r2SCAN+rVV10 predicts that KCuPuTe3 (Cmcm) has a mean Bader charge on potassium atoms of 0.81 e, a mean Bader charge on copper atoms of 0.18 e, a mean Bader charge on plutonium atoms of 1.59 e and a mean Bader charge on tellurium atoms of -0.86 e.
r²SCAN predicts that Li2V(AsO4)(CO3) (P21/m) has a C–O nearest-neighbor distance of 1.25 Å, an As–O nearest-neighbor distance of 1.68 Å, a V–O nearest-neighbor distance of 1.94 Å and a Li–O nearest-neighbor distance of 1.99 Å.
r²SCAN gives PaPd6Tl (P4/mmm) a Re ε_r at 633 nm wavelength of 9.5 and an optical dielectric constant (imaginary part, 633 nm) of 30.
r²SCAN predicts that NiSc2N2 (I4/mmm) has a Ni 3d electron count per atom (filled states) of 8.7, a DOS-weighted average of E − E_F over occupied Ni 3d states of -1.62 eV, a Sc 3d electron count per atom (filled states) of 1.5, a DOS-weighted average of E − E_F over occupied Sc 3d states of -3.12 eV, a N 2p electron count per atom (filled states) of 4.3 and a DOS-weighted average of E − E_F over occupied N 2p states of -3.83 eV.
r2SCAN+rVV10 predicts that Tl3NbSe3S (R3m) has an ab-plane hole mass of 1.0 mₑ and an effective hole mass along the crystallographic c axis of 0.39 mₑ.
r²SCAN predicts that V2AuAl (P4/mmm) has an incompressibility of 145 GPa.
r²SCAN gives LaIr2GeAs (P4/nmm) an incompressibility of 162 GPa.
HSE06 gives dinickel boride (Ni2B) (I4/mcm) (at 6 GPa) a lowest q = 0 optical phonon frequency ν_opt (minus sign if imaginary) of 149.8 1/cm.
r2SCAN+rVV10 predicts that UHTe2 (R3m) has an energy above the convex hull of 94 meV atom⁻¹, a cohesive energy per atom of 4.03 eV atom⁻¹, a density ρ of 8.33 g/cc and an energy of formation including the spin-orbit interaction of -0.730 eV atom⁻¹.
r²SCAN gives Ti6Ge5 (Ibam) a formation energy of -0.71 eV atom⁻¹. In the lab, Ti6Ge5 (Ibam) shows a formation enthalpy of -771.1 kJ/mol (powder, 298 K, Knudsen effusion mass spectrometry).
r²SCAN predicts that sodium yttrium pyrophosphate (NaYP2O7) (P21) has an effective e_33 along the optimum direction of 0.39 C/m², a maximum longitudinal piezoelectric strain constant of 5.6 pC/N, a largest shear piezoelectric strain coefficient of 12.1 pC/N, a longitudinal g_max of 81.0 mV m/N, a max. thickness-mode k² of 3.8 % and a highest electromechanical coupling k² in the thickness-shear mode of 5.1 %.
r²SCAN predicts that rhombohedral K2Sn2O3 (R-3m) has an energy above the convex hull of 5 meV atom⁻¹, a cohesive energy per atom of 3.98 eV atom⁻¹, a density ρ of 4.05 g/cc and an energy of formation including the spin-orbit interaction of -1.580 eV atom⁻¹. Experiment gives K2Sn2O3 (R-3m) a density of 3.98 g/cm³ (rhombohedral).
r2SCAN with HSE06 band edges predicts that fluorine at the oxygen position in Ta9VO25 (I-4) (site 8g at 0.18 0.78 0.01) (remark: further charges may be stable) has an E_ZPL (hole capture, initial charge 0) of 3.23 eV, a d_FC (hole capture, initial charge state 0) of 0.92 eV, an average vibrational quantum for hole capture by a center of charge 0 of 94 meV, a lower bound on the Huang–Rhys factor S for hole capture in charge state 0 of 9.7, a classical barrier ΔE_b for non-radiative hole capture in the 0 charge state of 1.46 eV and a PL peak position for radiative hole capture by the 0 charge state of 2.31 eV.
r²SCAN gives hexagonal magnesium boron nitride an ε_inf of 3.83, a lattice contribution to the permittivity ε_latt of 4.89, a refr. index of 1.96, a birefringence Δn of 0.221, a normal-incidence reflectance below the band gap of 0.105 and an electronic dipole polarizability of 10.0 Å³ per formula unit.
r2SCAN+rVV10 gives BiSb3 (R-3m) an ω_p of 1.68 eV, an rms Fermi velocity ⟨v_F²⟩^(1/2) of 7.05 ×10⁵ m/s, a ρ_0λ product of 129 ×10⁻¹⁶ Ω m², a minimum plasma frequency of 1.66 eV, a maximum plasma frequency of 1.69 eV and a figure of merit ρλ along the optimal transport axis of 122 ×10⁻¹⁶ Ω m².
r²SCAN predicts that BaAgSeF (P4/nmm) has an average Bader volume per Ag atom of 20.2 Å³, an average Bader volume per Ba atom of 24.7 Å³, an average Bader volume per Se atom of 30.1 Å³ and an average Bader volume per F atom of 14.9 Å³.